First-principles data

crystal & symmetry & case & theory & result & experiment \\
\hline
PbAl2S4 & Cccm & - & r²SCAN & S$_{vib}$ at 50 K 35.0 J/(mol K); S$_{vib}$ at 100 K 79.8 J/(mol K); S$_{vib}$ at 200 K 156.1 J/(mol K); S$_{vib}$ at 298 K 212.8 J/(mol K); S$_{vib}$ at 600 K 325.5 J/(mol K); S$_{vib}$ at 1000 K 413.0 J/(mol K) & - \\
Pt$_{7}$Cu$_{3}$ & No. 12 & - & r²SCAN & E_above_hull 19 meV per atom; E$_{coh}$ per atom 5.28 eV atom⁻¹; total density of states (TDOS) at E$_{F}$ 0.73 per eV per atom; unrenormalised electronic heat capacity coefficient 17.3 mJ/(mol K²); density 18.12 g/cc; formation energy with SOC -0.119 eV atom⁻¹ & - \\
delafossite PdCoO$_{2}$ & - & +1.2% shear strain between [1-100] and [0001] & PBEsol+DMFT & electronic specific-heat coefficient γ 1.444 mJ/(mol K²) & unstrained PdCoO2 (R-3m): Sommerfeld coefficient 1.28 mJ/(mol K²) \\
Ba4LaMg5 & P4/mmm & - & r²SCAN & E_above_hull 33 meV per atom; E$_{coh}$ per atom 2.12 eV atom⁻¹; total density of states (TDOS) at E$_{F}$ 0.78 per eV per atom; unrenormalised electronic heat capacity coefficient 18.4 mJ/(mol K²); density 3.39 g/cc & - \\
Sc$_{2}$HfIn & No. 11 & - & r²SCAN & E_above_hull 91 meV per atom; E$_{coh}$ per atom 4.47 eV atom⁻¹; total density of states (TDOS) at E$_{F}$ 0.55 per eV per atom; unrenormalised electronic heat capacity coefficient 5.20 mJ/(mol K²); density 7.03 g/cc; formation energy with SOC -0.269 eV atom⁻¹ & - \\
γ'-MoC & No. 194 & at 8 GPa & PBEsol+DMFT & electronic specific-heat coefficient γ 1.484 mJ/(mol K²) & MoC (phase not stated) at ambient pressure: Sommerfeld coefficient 4.4 mJ/(mol K²) (nearly stoichiometric, composition closest to 1:1) \\
Ta$_{4}$NbW & No. 12 & - & PBEsol+DMFT & electronic specific-heat coefficient γ 16.362 mJ/(mol K²) & - \\
Cu$_3$NdBa$_2$O$_6$ & P4/mmm & - & r²SCAN & E_above_hull 0.0 meV per atom; total density of states (TDOS) at E$_{F}$ 0.12 per eV per atom; unrenormalised electronic heat capacity coefficient 3.2 mJ/(mol K²); density 6.49 g/cc; net magnetic moment excluding 4f moments 0.00 μB per formula unit & - \\
LiPd$_{2}$Al$_{4}$ & No. 166 & - & r²SCAN & E_above_hull 0.0 meV per atom; E$_{coh}$ per atom 4.12 eV atom⁻¹; total density of states (TDOS) at E$_{F}$ 0.29 per eV per atom; unrenormalised electronic heat capacity coefficient 4.83 mJ/(mol K²); density 5.08 g/cc & - \\
BaYZn$_{2}$Ge$_{2}$ & No. 194 & - & r²SCAN & E_above_hull 28 meV per atom; E$_{coh}$ per atom 3.47 eV atom⁻¹; total density of states (TDOS) at E$_{F}$ 0.37 per eV per atom; unrenormalised electronic heat capacity coefficient 5.22 mJ/(mol K²); density 5.88 g/cc & - \\
VNi$_{4}$Pt$_{4}$ & No. 1 & - & r²SCAN & E_above_hull 55 meV per atom; E$_{coh}$ per atom 5.35 eV atom⁻¹; total density of states (TDOS) at E$_{F}$ 0.98 per eV per atom; unrenormalised electronic heat capacity coefficient 20.79 mJ/(mol K²); density 15.08 g/cc; formation energy with SOC -0.230 eV atom⁻¹ & - \\
HfTiW & No. 74 & - & r²SCAN & E_above_hull 115 meV per atom; E$_{coh}$ per atom 6.31 eV atom⁻¹; total density of states (TDOS) at E$_{F}$ 1.57 per eV per atom; unrenormalised electronic heat capacity coefficient 11.10 mJ/(mol K²); density 12.44 g/cc; formation energy with SOC 0.024 eV atom⁻¹ & - \\
CaY$_{2}$Bi$_{2}$ & No. 127 & - & r2SCAN+rVV10 & E_above_hull 74 meV per atom; E$_{coh}$ per atom 4.12 eV atom⁻¹; total density of states (TDOS) at E$_{F}$ 0.27 per eV per atom; unrenormalised electronic heat capacity coefficient 3.20 mJ/(mol K²); density 7.01 g/cc; formation energy with SOC -0.893 eV atom⁻¹ & - \\
Sc$_{2}$ZrAs$_{3}$ & No. 62 & - & r²SCAN & E_above_hull 4 meV per atom; E$_{coh}$ per atom 5.24 eV atom⁻¹; total density of states (TDOS) at E$_{F}$ 0.27 per eV per atom; unrenormalised electronic heat capacity coefficient 3.78 mJ/(mol K²); density 5.52 g/cc & - \\
TiZrSnC & No. 186 & on the lattice of ScZrSnC & PBEsol+DMFT & electronic specific-heat coefficient γ 5.332 mJ/(mol K²) & - \\
SrAu$_{2}$GaAl & No. 129 & - & r²SCAN & E_above_hull 2 meV per atom; E$_{coh}$ per atom 3.69 eV atom⁻¹; total density of states (TDOS) at E$_{F}$ 0.42 per eV per atom; unrenormalised electronic heat capacity coefficient 4.90 mJ/(mol K²); density 9.01 g/cc; formation energy with SOC -0.698 eV atom⁻¹ & - \\
ZnAlPS & R3m & - & r²SCAN & S$_{vib}$ at 50 K 7.6 J/(mol K); S$_{vib}$ at 100 K 27.6 J/(mol K); S$_{vib}$ at 200 K 67.6 J/(mol K); S$_{vib}$ at 298 K 99.6 J/(mol K); S$_{vib}$ at 600 K 163.6 J/(mol K); S$_{vib}$ at 1000 K 213.6 J/(mol K) & - \\
Ti$_{5}$Ru$_{3}$ & No. 123 & - & PBEsol+DMFT & electronic specific-heat coefficient γ 15.336 mJ/(mol K²) & - \\
AgMgIn$_{4}$Se$_{8}$ & No. 160 & - & r2SCAN+rVV10 & E_above_hull 51 meV per atom; E$_{coh}$ per atom 3.33 eV atom⁻¹; total density of states (TDOS) at E$_{F}$ 0.71 per eV per atom; unrenormalised electronic heat capacity coefficient 23.5 mJ/(mol K²); density 5.67 g/cc & - \\
CCTO (CaCu$_{3}$Ti$_{4}$O$_{12}$) & - & - & r2SCAN, quasi-harmonic to first order, at constant pressure, with the electrons' part, if any & heat capacity at constant pressure at 300 K (r2SCAN) 396 J/(mol K) & - \\
TbCuIn & No. 189 & - & r²SCAN & E_above_hull 0.0 meV per atom; total density of states (TDOS) at E$_{F}$ 0.37 per eV per atom; unrenormalised electronic heat capacity coefficient 2.64 mJ/(mol K²); density 8.92 g/cc & - \\
TiMnCo$_{2}$Ir$_{2}$Al$_{2}$ & No. 115 & - & r²SCAN & E_above_hull 0.0 meV per atom; E$_{coh}$ per atom 5.62 eV atom⁻¹; total density of states (TDOS) at E$_{F}$ 0.17 per eV per atom; unrenormalised electronic heat capacity coefficient 3.20 mJ/(mol K²); density 10.47 g/cc; formation energy with SOC -0.764 eV atom⁻¹ & - \\
Co$_{2}$Pd$_{2}$O$_{7}$ & No. 227 & - & r2SCAN+U & molar heat capacity at constant volume at 50 K 23 J/(mol K); molar heat capacity at constant volume at 100 K 77 J/(mol K); molar heat capacity at constant volume at 200 K 161 J/(mol K); molar heat capacity at constant volume at 298 K 206 J/(mol K); molar heat capacity at constant volume at 600 K 253 J/(mol K); molar heat capacity at constant volume at 1000 K 266 J/(mol K) & - \\
MnZn$_{3}$ & No. 139 & - & r²SCAN & E_above_hull 20 meV per atom; E$_{coh}$ per atom 1.99 eV atom⁻¹; total density of states (TDOS) at E$_{F}$ 0.40 per eV per atom; unrenormalised electronic heat capacity coefficient 3.76 mJ/(mol K²); density 7.48 g/cc & - \\
Y$_{3}$Rh$_{2}$In$_{4}$ & No. 174 & - & r²SCAN & E_above_hull 0.0 meV per atom; E$_{coh}$ per atom 4.44 eV atom⁻¹; total density of states (TDOS) at E$_{F}$ 0.55 per eV per atom; unrenormalised electronic heat capacity coefficient 11.61 mJ/(mol K²); density 7.67 g/cc & - \\
C49 TiSi$_{2}$ & - & - & r2SCAN, harmonic & upper-to-lower edge frequency ratio of the lowest phonon band gap (r2SCAN, 1 if no gap) 1; r2SCAN zero-point vibrational energy 54.8 meV per atom; r2SCAN vibrational entropy at 298 K 58.5 J/(mol K) & TiSi2 (Fddd): standard entropy 61.086 J/(mol K) (298 K) \\
Cu2GaSe2S & Cc & - & r²SCAN & E_above_hull 7 meV per atom; E$_{coh}$ per atom 3.60 eV atom⁻¹; total density of states (TDOS) at E$_{F}$ 0.49 per eV per atom; unrenormalised electronic heat capacity coefficient 7.02 mJ/(mol K²); density 5.31 g/cc & - \\
A15 Nb$_{3}$Sb & - & at 8 GPa & r²SCAN & lowest ω$_{opt}$(Γ) (< 0 if imaginary) 121.3 cm^-1; mean linear expansion coefficient α at 300 K 5.630 ×10⁻⁶ K⁻¹; mode-averaged Grüneisen parameter at T = 300 K 1.633; constant-pressure heat capacity (Cp) at 300 K 95.36 J/(mol K); entropy (298.15 K) 120.40 J/(mol K) & Nb0.75Sb0.25 (alloy, Pm-3n) at ambient pressure: heat capacity 24.45 J/(mol K) (300 K, heat-pulse calorimetry) \\
ordered Ga$_{0.5}$Al$_{0.5}$Bi & No. 122 & - & r2SCAN+rVV10 & E_above_hull 19 meV per atom; E$_{coh}$ per atom 2.95 eV atom⁻¹; total density of states (TDOS) at E$_{F}$ 0.003 per eV per atom; unrenormalised electronic heat capacity coefficient 0.014 mJ/(mol K²); density 6.73 g/cc; formation energy with SOC 0.049 eV atom⁻¹ & - \\
HfCo$_{2}$Al$_{5}$ & No. 139 & - & r²SCAN & E_above_hull 14 meV per atom; E$_{coh}$ per atom 4.70 eV atom⁻¹; total density of states (TDOS) at E$_{F}$ 0.37 per eV per atom; unrenormalised electronic heat capacity coefficient 6.88 mJ/(mol K²); density 6.33 g/cc; formation energy with SOC -0.476 eV atom⁻¹ & - \\
Cu$_{4}$WO$_{5}$ & No. 8 & - & PET-MAD, harmonic, on a structure that the potential relaxed and DFT didn't & edge ratio ν$_{high}$/ν$_{low}$ of the lowest-lying vibrational band gap predicted by an ML potential (1 for a gapless spectrum) 1.21; zero-point energy from a machine-learned potential 59.6 meV per atom; MLIP vibrational entropy S$_{vib}$ at 298 K 260 J/(mol K) & - \\
CuAl$_{3}$Se$_{5}$ & No. 1 & - & r²SCAN & molar heat capacity at constant volume at 50 K 65.7 J/(mol K); molar heat capacity at constant volume at 100 K 126.9 J/(mol K); molar heat capacity at constant volume at 200 K 183.6 J/(mol K); molar heat capacity at constant volume at 298 K 203.4 J/(mol K); molar heat capacity at constant volume at 600 K 218.7 J/(mol K); molar heat capacity at constant volume at 1000 K 222.3 J/(mol K) & - \\